PBEsol run on PtNiSi2 (Pmc21) finished: intrinsic resistivity at 300 K = 16.0 micro-ohm cm
r2SCAN run on Ti2NbSn (Cmcm) finished: intrinsic resistivity at 300 K = 66.5 micro-ohm cm
r2SCAN run on B19 MoPt finished: intrinsic resistivity at 300 K = 18.0 micro-ohm cm
r2SCAN run on TiP (P6_3/mmc) finished: intrinsic resistivity at 300 K = 27.0 micro-ohm cm
PBEsol run on PtAu (P-3m1) finished: intrinsic resistivity at 300 K = 11.4 micro-ohm cm [experiment: Au0.5Pt0.5 (alloy): resistivity 43.5 μΩ cm (quenched single-phase solid solution, approximate maximum near 50% Au)]
PBEsol with spin–orbit coupling run on Ca3Ir4Ge4 (I-43m) finished: intrinsic resistivity at 300 K = 190.0 micro-ohm cm [experiment: resistivity 400 μΩ cm (polycrystal, 300 K, four-probe)]
r2SCAN run on Sc6Se2S (P2_1/c) finished: intrinsic resistivity at 300 K = 151.3 micro-ohm cm
PBEsol run on TiMoIr3Co3 (P-4m2) finished: intrinsic resistivity at 300 K = 14.7 micro-ohm cm
PBEsol run on Sc3Pd2Mg3Si (P-62m) finished: intrinsic resistivity at 300 K = 44.1 micro-ohm cm
r2SCAN run on MgSc2Al (Fm-3m), lattice fixed to that of MgY2Al finished: intrinsic resistivity at 300 K = 28.5 micro-ohm cm
r2SCAN run on Nb4VMo (P-3m1) finished: intrinsic resistivity at 300 K = 27.6 micro-ohm cm
r2SCAN run on TiNb2B2 (P4/mbm) finished: intrinsic resistivity at 300 K = 22.0 micro-ohm cm
PBEsol run on Mn3B4 (Immm) finished: intrinsic resistivity at 300 K = 34.0 micro-ohm cm [experiment: resistivity 62 μΩ cm (293 K)]
PBEsol run on Sr2Al3Ge (R-3m), lattice fixed to that of Sr2Al3Sn finished: intrinsic resistivity at 300 K = 33.6 micro-ohm cm
PBEsol run on TaS (I41md) finished: intrinsic resistivity at 300 K = 33.8 micro-ohm cm
PBEsol with spin–orbit coupling run on CaGaSn (P6_3/mmc) finished: intrinsic resistivity at 300 K = 42.0 micro-ohm cm
r2SCAN run on ErIr3B2 (P6/mmm) finished: intrinsic resistivity at 300 K = 52.0 micro-ohm cm
r2SCAN run on Hf2GaSb3 (P-4m2) finished: intrinsic resistivity at 300 K = 29.0 micro-ohm cm
PBEsol with spin–orbit coupling run on HfSb (P213) finished: intrinsic resistivity at 300 K = 21.0 micro-ohm cm
r2SCAN run on TiVCSi (P-3m1) finished: intrinsic resistivity at 300 K = 19.0 micro-ohm cm
PBEsol run on L10 CoNi (P4/mmm) finished: intrinsic resistivity at 300 K = 1.9 micro-ohm cm [experiment: CoNi (Fm-3m): resistivity 24 μΩ cm (298 K)]